DFT results

| crystal | space group | system | theory | remark | result | experimental value |
|---|---|---|---|---|---|---|
| CrBrF<sub>6</sub> | P2<sub>1</sub>, monoclinic | - | r2SCAN+rVV10 | - | average volume per atom 14.4 Å3/atom | - |
| TaIr<sub>5</sub> intermetallic | C2/m, monoclinic | in the TaPt<sub>5</sub> lattice | DFT (r2SCAN) | - | frequency of the lowest Γ-point optical mode (negative values denote imaginary frequencies) 82.75 cm⁻¹ | - |
| Ca2Au2In | Immm | - | DFT (r2SCAN) | - | real part ε<sub>1</sub> of the complex permittivity for 633 nm light -15; optical dielectric constant (imaginary part, 633 nm) 7.7 | - |
| Hf<sub>2</sub>Ag<sub>5</sub>Au<sub>3</sub> intermetallic | Amm2, orthorhombic | - | DFT (r2SCAN) | - | enthalpy of formation -0.11 eV per atom | - |
| Mo<sub>2</sub>SiGe<sub>3</sub> | Cm, monoclinic | neutral vacant Si site (Va<sub>Si</sub>), supercell of 36 atoms | DFT-PBEsol | - | DOS within ~0.4 eV of E<sub>F</sub> 0.377 states/eV per atom | - |
| Y<sub>2</sub>AsSe | R-3m, rhombohedral | - | DFT (r2SCAN) | - | reflection dip wavelength λ<sub>dip</sub> 680 nm; reflectance R(λ<sub>dip</sub>) 4 % | - |
| manganese platinum oxide MnPtO<sub>4</sub> | I4<sub>1</sub>md, tetragonal | - | DFT-PBEsol | not the ground state | frequency of the lowest Γ-point optical mode (negative values denote imaginary frequencies) -153.7 cm⁻¹ | - |
| SbO(PO<sub>4</sub>) | C2/c, monoclinic | - | DFT (r2SCAN) | - | average volume per atom 12.5 Å3/atom | volume = 12.35 Å³/atom (diffraction) |
| Fr<sub>2</sub>SnTeS<sub>2</sub> | C2/m, monoclinic | - | r2SCAN+rVV10 | - | DOS-weighted average of E − E<sub>VBM</sub> over occupied Te 5p states -0.87 eV; number of electrons in occupied 3p states per S atom 4.9; DOS-weighted average of E − E<sub>VBM</sub> over occupied S 3p states -1.90 eV | - |
| Pd2Br5Cl | Amm2 | - | r2SCAN+rVV10 | - | Pd–Cl nearest-neighbor distance 2.43 Å; Pd–Br nearest-neighbor distance 2.53 Å | - |
| Ca<sub>2</sub>Mg<sub>6</sub>In<sub>3</sub> intermetallic | P-62m, hexagonal | - | DFT (r2SCAN) | - | interband contribution to ε<sub>2</sub> at 0.5 eV 98; interband contribution to ε<sub>2</sub> at 0.75 eV 67; interband contribution to ε<sub>2</sub> at 1 eV 40; interband contribution to ε<sub>2</sub> at 1.25 eV 31; interband contribution to ε<sub>2</sub> at 1.5 eV 25; interband contribution to ε<sub>2</sub> at 2 eV 15 | - |
| InGeTe3 | P-31m | electrons | HSE06 + spin-orbit coupling | - | thermoelectric power at 300 K and a carrier density of 1e+18 cm⁻³ -474 uV/K; thermoelectric power at 300 K and a carrier density of 1e+19 cm⁻³ -285 uV/K; thermoelectric power at 300 K and a carrier density of 1e+20 cm⁻³ -122 uV/K; thermoelectric power at 300 K and a carrier density of 1e+21 cm⁻³ -31 uV/K | - |